At the r²SCAN+rVV10 level, SnNa4O3 (space group Cc, monoclinic) shows a quadrupole splitting of ¹¹⁹Sn of 1.42 mm/s.
According to DFT (r2SCAN), Zn2Sr (space group P6/mmm, hexagonal) has a magnetic moment of 0.0 μB/atom.
According to r²SCAN+U+rVV10, O1-NiO2 (space group P-3m1) has a volume of 10 Å³/atom.
According to VASP (PBEsol with hybrid band edges), 400 °C-annealed InAs with a GaAs content of 47% and magnesium doping of 10^19.9 cm⁻³ (growth conditions: 900 °C, anion share 0.65, 10^−1 bar hydrogen) (remark: in holes, at the solubility limit) has a log10 of the doping limit per cm³ of 19.17.
At the GFN1-xTB (tight binding) level, MoTi4N5 (space group R-3m, rhombohedral) shows a volume of 10 Å³/atom.
According to DFT-PBEsol, TiZr2N3 (space group I4/mmm) has a volume of 11 Å³/atom.
According to PET-OMat-S (machine-learned potential), RuFe (space group Pm-3m, cubic) has a shear modulus (Hill average) of 91.36 GPa, a Young's modulus (Hill average) of 235.0 GPa, an energy relative to the P4/nmm structure of 66.36 meV/atom, a Poisson's ratio (Hill average) of 0.286, a longitudinal speed of sound in a polycrystal of 5.507 km/s and a transverse speed of sound in a polycrystal of 3.014 km/s.
According to PET-OMat-S (machine-learned potential), VTi2C2N (space group I4mm, tetragonal) has a formation energy of -1.0 eV/atom.
According to DD-RSH-CAM with spin-orbit coupling, PbSiSe3 (space group P21/c, monoclinic) has a calculated excess of the least direct gap over the band gap by DD-RSH-CAM of 0.02 eV.
According to DFT-PBE, PdErSb (space group F-43m, cubic) has a density of 9.29 g/cm³ and an energy above competing phases of -161 meV/atom.
At the r²SCAN+rVV10 level, ZnK2Rb2Sb2 (space group R-3m, rhombohedral) shows a density of 3.02 g/cm³ and a cohesive energy of 2.08 eV/atom.
At the DFT (r2SCAN) level, Ag4SrAs2 (space group R-3m, rhombohedral) shows a volume of 21 Å³/atom.
According to DFT (r2SCAN), V (space group Im-3m) (+1% biaxial strain in the (001) plane, other dimensions held) (remark: doubtful) has a resistivity from phonons at 300 K (in the basal plane) of 32.53 μΩ cm, a resistivity from phonons at 300 K (along c) of 32.18 μΩ cm, an electron-phonon coupling constant λ of 1.903 and an electrons' mean free path at 300 K of 1.278 nm. Measurements on unstrained V (Im-3m) find a resistivity of 20.4 μΩ cm (300 K) and an electron–phonon coupling constant of 0.82 (inversion of superconducting tunnelling spectra). Measurements on unstrained V (bcc, Im-3m) find a resistivity of 20 μΩ cm (300 K).
According to r²SCAN+D4, PtICl (space group C2/c, monoclinic) has a formation energy of -0.3 eV/atom.
At the r²SCAN+rVV10 level, PdBiSe (space group P213, cubic) shows a magnetic moment of 0.0 μB/atom.
According to hybrid DFT (HSE06), HgKAs (space group Cmcm, orthorhombic) has a calculated band gap of 1.1 eV. In the lab, HgKAs (P63/mmc) shows a band gap of 0.14 eV (single crystal, thermal activation fit of resistivity).